Calculated properties

r2SCAN meta-GGA run on Ti8CuN4 in C2/m finished: V/N = 12.4 A^3/atom
r2SCAN meta-GGA run on Pd8Ti2P in Immm finished: 3d-projected local density of states at the Fermi level per eV per titanium atom = 0.59, 4d-projected local density of states at the Fermi level per eV per palladium atom = 0.13, 3p-projected local density of states at the Fermi level per eV per phosphorus atom = 0.15
rev-vdW-DF2 run on 12H polytype of CdI2 in P-3m1, 2D slab, 2 ML finished: energy of cleavage = 0.22 J m-2
r2SCAN+rVV10 run on a-Ti0.59Hf0.41Ox (remark: a learned potential made the glass) finished: mass density (ρ) = 6.341 g/cm^3, tensile modulus = 140.574 GPa, mean number of nearest neighbours around a cation = 6.030, average bond length = 2.019 Å, formation energy relative to the pure elements = -3.477 eV/atom
r2SCAN meta-GGA run on AlNiSrSi2 in I-4m2 finished: average Bader volume of Sr = 17.0 Å³, average Bader volume of Ni = 15.9 Å³, average Bader volume of Al = 7.2 Å³, average Bader volume of Si = 23.9 Å³
r2SCAN on a learned potential's paths run on Zn7CdSe8 in F-43m, migration of the Se interstitial, path: the easiest that leads in all three directions finished: energy barrier for 3D migration = 0.15 eV
r2SCAN meta-GGA run on Ga2Ir2NiMnTi2 in P-4m2 finished: N(E_F) including spin-orbit coupling = 0.36 per eV per atom
r2SCAN+rVV10 with HSE06 band edges run on PrNbO4 (110)/Ag2O (100) (remark: 4f levels left out) finished: valence-band offset (film minus the substrate) = -1.57 eV, conduction-band offset (film minus the substrate) = 2.64 eV
B3LYP run on MnTe2S6 in C2/m finished: max. atomic spin moment m_s = 3.295 Bohr magnetons
r2SCAN+rVV10 with HSE06 band edges run on Cs2O (0001)/CsCl (110) finished: valence-band offset (film minus the substrate) = 4.45 eV, conduction-band offset (film minus the substrate) = 0.13 eV
r2SCAN meta-GGA run on ZB GaAs, vacancy on the As sublattice neighboring a Mg atom occupying a Ga lattice site finished: ε(2+/0) − E_v = -0.06 eV, ε(0/−) − E_v = 0.76 eV, ε(−/2−) − E_v = 0.87 eV
r2SCAN with HSE06 band edges run on Al2GaAs3 in Cc, Mg atom occupying an Al lattice site, Wyckoff site 4a, (x, y, z) = (0.5, 0.08, 0.5), atomic chemical potentials minimizing the defect formation energy finished: formation energy (E_F = E_g/2) = 0.32 eV
r2SCAN meta-GGA run on Ti3O8Se in P1 finished: average Bader volume of Ti = 7.5 Å³, average Bader volume of Se = 14.1 Å³, average Bader volume of O = 14.8 Å³
r2SCAN+U run on Cu2OCl2 in Fddd finished: V/N = 17.6 A^3/atom; vs observed: volume = 17.32 Å³/atom (293 K, diffraction)
r2SCAN meta-GGA run on Sc2BiSe in R-3m, (10-14) surface finished: molecular H2O adsorption energy (DFT, r2SCAN) = -0.85 eV
r2SCAN meta-GGA run on MgMoO4 in C2/m finished: computed bandgap = 4.55 eV